LaCu₂Au₄ in I4/mmm, No. 139 / r²SCAN / ε2 at 0.5 eV excluding the intraband (Drude) term: 87 / ε2 at 0.75 eV excluding the intraband (Drude) term: 44 / ε2 at 1 eV excluding the intraband (Drude) term: 34 / ε2 at 1.25 eV excluding the intraband (Drude) term: 35 / ε2 at 1.5 eV excluding the intraband (Drude) term: 24 / ε2 at 2 eV excluding the intraband (Drude) term: 13
SrRhCuGe₂ in I4̄m2, No. 119 / r²SCAN / plasma frequency ωp: 4.96 eV / √⟨v_F²⟩: 5.54 ×10⁵ m/s / ρλ: 11.7 ×10⁻¹⁶ Ω m² / ħω_p,min: 4.85 eV / max. plasma freq.: 5.01 eV / product of resistivity and electron mean free path along the most favourable axis: 10.8 ×10⁻¹⁶ Ω m²
AlSnAsO₆ in P3̄1c, No. 163 / r²SCAN / calculated Eg: 2.60 eV
BaAg₂TiF₈ in P2/m, No. 10 / GGA-PBEsol (remark: without LO-TO splitting) / highest phonon wavenumber at q = 0 (without LO–TO splitting): 576 cm⁻¹
Fr₂Rb₃H₅ in C2/m, No. 12 / r²SCAN+rVV10 / EFG Vzz (Fr): -3.02 ×10²¹ V/m² / asymmetry parameter η of the Fr EFG tensor: 0.88
Cu₄CdZnSn₂S₈ in P4̄2m, No. 111 / GW (G0W0 from r²SCAN) / Z_VBM: 0.64 / QP weight at the CBM: 0.70
ScGa₂ on a c-BN(001) substrate / r²SCAN / energy per unit interface area: 3.27 J/m^2
Y₃Si₆N₁₁ in P4bm, No. 100, (100) face, outermost layer N, subsurface Si / r²SCAN / surface energy γ: 2.57 J/m^2
amorphous AlN, Al vacancy / HSE (remark: this method missed its lab check in oxides; a learned potential made the glass) / site-to-site standard deviation of the vertical transition level (-2 → -3) relative to the valence band maximum: 0.35 eV / site-to-site standard deviation of the vertical transition level (-3 → -2) relative to the valence band maximum: 0.27 eV
Na₂USiO₆ in P4₂/m, No. 84 / r²SCAN / electron effective mass mn* (density of states): 33 m0 / effective density of states in the conduction band at 300 K: 4.8e+21 per cm³ / CB1–CB2 separation: 0.00 eV / hole mass: 2.9 m0 / density of states effective mass of holes: 7.1 m0 / VB effective density of states at 300 K: 4.7e+20 per cm³
tetragonal BaC2 in I4/mmm / r²SCAN / electron effective mass mn* (density of states): 0.93 m0 / effective density of states in the conduction band at 300 K: 2.2e+19 per cm³ / CB1–CB2 separation: 3.76 eV / hole mass: 1.5 m0 / density of states effective mass of holes: 20 m0 / VB effective density of states at 300 K: 2.3e+21 per cm³
Al₄Pt₂GaSi in P6̄m2, No. 187 / r²SCAN / mean atomic volume: 16.0 Å^3/atom
Ru₂WAl in Fm3̄m, No. 225 / r²SCAN / calculated band gap with SOC: 0.00 eV
Er₅Ir₂O₁₂ in C2/m, No. 12 / r²SCAN, with independent particles / film k at 365 nm: 0.33 / n_film(365 nm): 2.14
MgZn₂Ga₃ in R3̄m, No. 166 / r²SCAN / formation enthalpy: 0.01 eV atom⁻¹
brownmillerite barium indate, Va(O), 8c position, (x, y, z) = (0.01, 0.75, 0.25) / r²SCAN with HSE06 band edges (remark: further charges may be stable) / charge-state transition level (2+/+) referenced to the VBM: 1.74 eV / charge-state transition level (2+/+) under the CBM: 0.45 eV
Sc3AlC4 in Immm / r²SCAN / EFG Vzz (Al): 0.75 ×10²¹ V/m² / asymmetry parameter η of the Al EFG tensor: 0.92 / Al quadrupolar coupling magnitude: 2.65 MHz / highest Al NQR frequency: 0.710 MHz / EFG Vzz (C): -0.80 ×10²¹ V/m² / asymmetry parameter η of the C EFG tensor: 0.07
Sc2HfZr in R3m / r²SCAN / magnetization M: 0.00 μB per atom
CsSm2CuSe4 in Cmcm / r²SCAN+rVV10 / Cu quadrupolar coupling magnitude: 14.2 MHz / highest Cu NQR frequency: 7.59 MHz
Ba₃Al(BO₃)₃ in R3̄, No. 148 / r²SCAN / Ba phonon band center: 110 cm⁻¹ / Al phonon band center: 384 cm⁻¹ / B phonon band center: 889 cm⁻¹ / O phonon band center: 476 cm⁻¹
Ba₂TlTaO₆ in Fm3̄m, No. 225, fixed Ra₂TlTaO₆ cell / GGA-PBEsol / static k value: 80.1
La4Bi2PN2 in C2/m / r²SCAN+rVV10 / shortest La–N distance: 2.25 Å / shortest La–P distance: 2.92 Å / distance between nearest bismuth atoms: 2.97 Å
MnCo3Zn2 in Cmmm / r²SCAN / EFG Vzz (Mn): 0.47 ×10²¹ V/m² / asymmetry parameter η of the Mn EFG tensor: 0.22 / Mn quadrupolar coupling magnitude: 3.72 MHz / highest Mn NQR frequency: 1.11 MHz
AgHgAlF₆ in P3̄1c, No. 163 / r²SCAN / electron effective mass mn* (density of states): 0.58 m0 / effective density of states in the conduction band at 300 K: 1.1e+19 per cm³ / CB1–CB2 separation: 0.97 eV / hole mass: 8.2 m0 / density of states effective mass of holes: 25 m0 / VB effective density of states at 300 K: 3.2e+21 per cm³
CsAg₂SbSe₄ in I222, No. 23 / HSE / calculated Eg: 1.32 eV
YScAu₂Ga₂ in P3̄m1, No. 164 / HSE03 / calculated Eg: 0.00 eV
oP₁₀-CrB₄(100)/B3 AlSb(110) stack / r²SCAN+rVV10 / minimum interfacial distance: 2.18 Å / interface dipole potential: -0.76 eV
BeMgCdSSe₂ in Pmm2, No. 25, superlattice with a 1 + 1 repeat / PET-OMat-S (machine-learned potential) / formation enthalpy: -0.86 eV atom⁻¹
Sc₆Ga₂CO in Fm3̄m, No. 225 / r²SCAN / second-order elastic constant C11: 235 GPa / second-order elastic constant C12: 46.1 GPa / second-order elastic constant C44: 81.5 GPa
Ca2V2O7 in C2/m, Ni on V's site / r²SCAN with HSE06 band edges / number of unpaired spins in charge state +2: 3 / number of unpaired spins in charge state -2: 3 / number of unpaired spins in charge state -3: 2
KLaSe2 in R-3m / r²SCAN+rVV10 shifted to the HSE06 gap / photon energy hν at the 1 per micron onset of direct absorption: 3.41 eV / calculated optical absorption onset relative to Eg: 0.42 eV / photon energy hν at the 10 per micron onset of direct absorption: 3.51 eV / direct-transition absorption coefficient α(589 nm): 0.00 per μm / ideal solar cell efficiency for a 0.5 μm thick absorber with direct absorption only: 1.4 %
C₂₈H₂₄N₂O₄S₄ in P1̄, No. 2, at 2 GPa / SevenNet-l3i5+D3(BJ) (machine-learned potential) / mean atomic volume: 8.9 Å^3/atom; vs experimental value: C28H24N2O4S4 (P-1) at ambient pressure: volume = 10.78 Å³/atom (296 K, diffraction)